Computed values

Task: estimate the rVV10 result for C7H11NO5 (P-1) (+1% uniaxial strain along [010]).
Answer: cell volume per atom 8.7 Å³ per atom
Experiment gives unstrained C7H11NO5 (P-1) a volume of 9.05 Å³/atom (295 K, diffraction).

Q: What does DFT (LDA) give for MgPdNiIn (F-43m)?
A: The cell volume per atom is 14.8 Å³ per atom.

Task: estimate the DFT-r2SCAN result for tetragonal Ba₂F₆Zn (I4/mmm, no. 139) (-3% biaxial strain in the (110) plane).
Answer: cell volume per atom 14.6 Å³ per atom

Q: What does DFT-r2SCAN give for rhombohedral Fe₆InLaPt₂Sb₂₄ (R3̄, no. 148)?
A: The cell volume per atom is 23.0 Å³ per atom.

Q: What does r²SCAN+rVV10 give for trigonal SSeTa (P3̄m1, no. 164)?
A: The cell volume per atom is 20.9 Å³ per atom.

Task: estimate the BEEF-vdW result for tetragonal Hf₃Si₂ (P4/mbm, no. 127).
Answer: cell volume per atom 18.1 Å³ per atom

Q: What does BEEF-vdW give for hexagonal Ga₃NiRu₂Zr₃ (P6̄2m, no. 189)?
A: The cell volume per atom is 16.8 Å³ per atom.

Task: estimate the DFT-PBEsol result for monoclinic Au₂Ga₂Se₃Te (C2, no. 5).
Answer: cell volume per atom 25.1 Å³ per atom

Q: What does DFT-r2SCAN give for α-cerium (Fm3̄m, no. 225) (no spin)?
A: The cell volume per atom is 25.4 Å³ per atom.
As measured, Ce (P63/mmc) has a volume of 34.38 Å³/atom (diffraction).

Q: What does r²SCAN+U give for orthorhombic MnO₆Y₃ (Cmc2₁, no. 36)?
A: The cell volume per atom is 13.0 Å³ per atom.

Task: estimate the r²SCAN+rVV10 result for triclinic C₉H₆FNO₃S (P1̄, no. 2).
Answer: cell volume per atom 10.3 Å³ per atom
In the lab, C9H6FNO3S (P-1) shows a volume of 11.53 Å³/atom (298 K, diffraction).

Q: What does DFT-r2SCAN give for tetragonal CdLiRbTe₂ (I4̄m2, no. 119)?
A: The cell volume per atom is 32.8 Å³ per atom.

Task: estimate the DFT-r2SCAN result for Rb2KZrOF5 (I4mm).
Answer: cell volume per atom 19.2 Å³ per atom

Q: What does DFT-r2SCAN give for tetragonal AlCa₂FO₃ (P4/nmm, no. 129)?
A: The cell volume per atom is 11.6 Å³ per atom.

Q: What does AM05 give for tetragonal LaPt₂ScZn (I4̄m2, no. 119)?
A: The cell volume per atom is 20.3 Å³ per atom.

Q: What does r²SCAN+rVV10 give for tetragonal AlIr₂Sb₂Ta (I4̄2d, no. 122)?
A: The cell volume per atom is 19.3 Å³ per atom.

Task: estimate the r²SCAN+rVV10 result for orthorhombic Cs₃O₄Sb (Pnma, no. 62).
Answer: cell volume per atom 24.8 Å³ per atom

Task: estimate the PET-OMat-S (machine-learned potential) result for orthorhombic Cu₃La₂Pt (Pmm2, no. 25).
Answer: cell volume per atom 21.3 Å³ per atom

Q: What does r²SCAN+rVV10 give for Pb3Bi2Po2S4 (R-3m)?
A: The cell volume per atom is 29.2 Å³ per atom.

Q: What does DFT-r2SCAN give for Fe6GaGe (P4/mmm)?
A: The cell volume per atom is 12.1 Å³ per atom.

Task: estimate the DFT-PBEsol result for tetragonal AlCo₂Ir₂Ti₂Zn (P4̄m2, no. 115).
Answer: cell volume per atom 13.0 Å³ per atom

Q: What does DFT-r2SCAN give for tetragonal Ge₂Mn (I4/mcm, no. 140)?
A: The cell volume per atom is 15.2 Å³ per atom.

Q: What does DFT-r2SCAN give for TiO2 (Pnma)?
A: The cell volume per atom is 16.4 Å³ per atom.
Measurements on TiO2 (P42/mnm) find a volume of 10.41 Å³/atom (diffraction).

Q: What does DFT (LDA) give for triclinic AlCdNaSSe₃Zn (P1, no. 1)?
A: The cell volume per atom is 23.9 Å³ per atom.